## Ir-Pd compound Ir2Pd (I4/mmm)
GGA-PBE results
average volume per atom: 14.8 Å3/atom

## Ti2CN (P-6m2)
optB88-vdW results
average volume per atom: 11.6 Å3/atom

## NbBrCl (P-1)
HSE06+D3 results
average volume per atom: 21.0 Å3/atom

## rock-salt ScS (Fm-3m), +3% biaxial strain in the (111) plane
PET-MAD-S 1.6 (machine-learned potential) results
average volume per atom: 18.3 Å3/atom
expt.: unstrained ScS (Fm-3m): volume = 17.23 Å³/atom (diffraction)